First-principles data

The (11-20) surface of rhombohedral CsRbHCl (space group R3m, no. 160) (t_film = 9.1 Å) was studied in HSE06 hybrid DFT, where its surface IP equals 4.24 eV.
La2HfRh4As3 (space group P-4m2) was studied in r2SCAN meta-GGA, where its interband ε_2 averaged over 800–2500 nm equals 23.
non-crystalline C38Si38H24 (density 1.773 g/cm³) was studied in r²SCAN+rVV10 (remark: a learned potential made the glass; this method failed its lab check; its conductivities tend to be low), where its 600 K thermal conductivity by the Allen-Feldman (AF) method equals 0.743 W/mK.
Within r2SCAN meta-GGA, monoclinic Pd8P2Te (space group C2/m, no. 12) is found to have a mean atoms-in-molecules (AIM) charge on Pd of -0.05 e, a mean atoms-in-molecules (AIM) charge on P of 0.07 e and a mean atoms-in-molecules (AIM) charge on Te of 0.22 e.
The (01-1) surface of triclinic Gd5Y11O24 (space group P1, no. 1) (O termination above GdO, O and Y2O, from the bulk band edges) was studied in HSE06 hybrid DFT, where its surface IP equals 5.81 eV.
Within r2SCAN meta-GGA, orthorhombic Ba2ErCu3O7 is found to have a V_zz(Ba) of 10.9 ×10²¹ V/m², a η of the EFG at Ba of 0.91, a magnitude of e²qQ/h at the Ba site of 61.9 MHz and a maximum barium nuclear quadrupole resonance (NQR) frequency of 35.0 MHz.
B2 SrO (at p = 10 GPa) was studied in DFT-LDA, where its atomic volume equals 13.0 Å3/atom. In the lab, SrO (Fm-3m) at ambient pressure shows a volume of 17.19 Å³/atom (298 K, diffraction).
tetragonal MgNi5Ga4 (space group P4/mmm, no. 123) was studied in r2SCAN meta-GGA, where its plasma energy equals 6.26 eV, its root-mean-square Fermi velocity equals 6.25 ×10⁵ m/s, its electrical resistivity times electron MFP equals 8.16 ×10⁻¹⁶ Ω m², its smallest intraband plasma frequency equals 5.14 eV, its ħω_p (max) equals 6.74 eV and its product of bulk resistivity and mean free path (ρ_0λ) along the optimal axis equals 7.14 ×10⁻¹⁶ Ω m².
Within HSE06+D3(BJ), trigonal TaPt4S7Se3 (space group P3m1, no. 156) (+6.75% [1-100]/[0001] shear strain) is found to have a density of states N(E) averaged over approximately E_F ± 0.4 eV of 0.116 states/eV per atom.
cubic ScMgAg2 (space group Fm-3m, no. 225) was studied in r2SCAN meta-GGA, where its single-crystal elastic constant C11 equals 105 GPa, its single-crystal elastic constant C12 equals 69.0 GPa and its single-crystal elastic constant C44 equals 47.5 GPa.
Within r²SCAN shifted to the HSE06 gap, monoclinic Dy(IO3)3 (space group P21/c, no. 14) is found to have a real part of the refractive index for E ∥ b at 589 nm of 1.97, a refractive index at 589 nm at 40° to the c axis of 2.02 and a n(589 nm) at 49° from the a axis of 2.07.
A vacancy–germanium defect pair (V_La–Ge_La) in hexagonal La2O3 (space group P-3m1, no. 164) was studied in PBE0 (remark: the host may rearrange around Ge_La–v_La(0); Ge_La–v_La can rearrange into a lower defect), where its E(0/-2) - E_VBM equals 1.72 eV.
Within r2SCAN meta-GGA, tetragonal V2CrNi (space group P4/mmm, no. 123) is found to have a V_zz(V) of 1.09 ×10²¹ V/m², a η of the EFG at V of 0.00, a magnitude of e²qQ/h at the V site of 1.36 MHz, a maximum vanadium nuclear quadrupole resonance (NQR) frequency of 0.292 MHz, a V_zz(Cr) of 1.47 ×10²¹ V/m² and a η of the EFG at Cr of 0.00.
monoclinic LaAu3Ge (space group Cm, no. 8) was studied in r2SCAN meta-GGA, where its N(E_F) with SOC equals 0.43 per eV per atom.
Electron transport in orthorhombic K2ZnTe2 (space group Ibam, no. 72) was studied in r²SCAN + spin-orbit coupling, where its (S²σ/τ)_max at room temperature equals 4.8 ×10¹⁰ W/(m K² s), its (S²σ/τ)_max at T = 600 K equals 15 ×10¹⁰ W/(m K² s) and its (S²σ/τ)_max at T = 900 K equals 25 ×10¹⁰ W/(m K² s).
orthorhombic Zn3TeS2 (space group I212121, no. 24) (+1% (001) biaxial strain) was studied in DFT-LDA, where its strain energy per atom equals 1.457 meV/atom and its half-trace of the in-plane stress tensor (compression negative) equals 1.184 GPa.